Experimental results

formula, source, cell volume V
"Nb4Co2N (eta (filled Ti2Ni type), Fd-3m, Z = 16)", lab-measured, "1565 Å³, or 13.97 Å³ per atom"
"AgO (C2/c, Z = 8, diffraction)", lab-measured, "213.3 Å³, or 13.33 Å³ per atom"
"KAg2SbS4 (I-42m, 16 atoms per cell, crystal structure determination)", lab-measured, "400.1 Å³, or 25.01 Å³ per atom"
"CsSrI3 (Cmcm, 20 atoms per cell)", lab-measured, "940.7 Å³, or 47.04 Å³ per atom"